{"formula": "Sr₂TiIrO₆", "sg": "C2/m", "xc": "r²SCAN", "atomic volume [Å3/atom]": 12.1}
{"formula": "GaVO₄", "sg": "Pc", "xc": "r²SCAN", "atomic volume [Å3/atom]": 18.9}
{"formula": "RbScTe₂", "sg": "P6₃/mmc", "case": "biaxial ε_∥ = +1.6%, (0001) plane", "xc": "r²SCAN", "atomic volume [Å3/atom]": 35.0}
{"formula": "Y₃BiS₆", "sg": "R-3", "xc": "r2SCAN+rVV10", "atomic volume [Å3/atom]": 26.1}
{"formula": "Sr2CaZn", "sg": "P4mm", "xc": "SevenNet-0 (machine-learned potential)", "atomic volume [Å3/atom]": 39.1}
{"formula": "Zr3NiAu2Zn3", "sg": "P-62m", "xc": "r²SCAN", "atomic volume [Å3/atom]": 17.3}
{"formula": "Sr₂CdAs₂", "sg": "Cmc2₁", "xc": "PET-MAD-S 1.6 (machine-learned potential)", "atomic volume [Å3/atom]": 28.9, "observed": "volume = 28.52 Å³/atom (150 K, diffraction)"}
{"formula": "C₂₂H₃₄Co₂N₂O₂₀", "sg": "P-1", "xc": "r2SCAN+rVV10", "atomic volume [Å3/atom]": 8.6}
{"formula": "CaHgSe₂", "sg": "R-3m", "xc": "r²SCAN", "atomic volume [Å3/atom]": 25.1}
{"formula": "Ta₂NbMoP₄", "sg": "P3m1", "xc": "LDA", "atomic volume [Å3/atom]": 15.0}
{"formula": "A15 Zr3Au", "sg": "Pm-3n", "xc": "rVV10", "atomic volume [Å3/atom]": 21.5, "observed": "volume = 20.64 Å³/atom (diffraction)"}
{"formula": "VPd₇", "sg": "I4/mmm", "case": "uniaxial strain ε = +1% along [110]", "xc": "PET-OMAD-S (machine-learned potential)", "atomic volume [Å3/atom]": 14.3}